Computed values

compound	space group	functional	result	lab value
Rb2K2AgAuP2	Pm, monoclinic	HSE	theoretical Eg^dir 1.715 eV	-
CaPt3O6	Cmmm, orthorhombic	r²SCAN	calcium phonon band centre 230 cm^-1; platinum phonon band centre 185 cm^-1; oxygen phonon band centre 515 cm^-1	-
ScNi2Zn	Fm-3m, cubic	r²SCAN	average Bader volume per Sc atom 9.8 Å^3; average Bader volume per Ni atom 15.1 Å^3; average Bader volume per Zn atom 13.5 Å^3	-
PdPtAu2	R3m	r²SCAN	ε2^inter(0.5 eV) 56; ε2^inter(0.75 eV) 44; ε2^inter(1 eV) 33; ε2^inter(1.25 eV) 28; ε2^inter(1.5 eV) 26; ε2^inter(2 eV) 20	-
OsPdAs	F-43m, cubic	r2SCAN-L	volume per atom 16.3 A^3/atom	-
HgTe	P6422, hexagonal	GGA-PBEsol	theoretical band gap Eg 0.00 eV	HgTe (F-43m): band gap 0 eV (a semimetal, at an unstated temperature)
NaBa2CuO4	P4/mmm, tetragonal	HSE	theoretical minimum direct band gap 2.41 eV; theoretical E_gap with SO coupling 2.12 eV	-
Cs4SnPb3Br12	I4/m, tetragonal	MACE-MPA-0+D3(BJ) (machine-learned potential)	formation energy per atom -1.56 eV per atom	-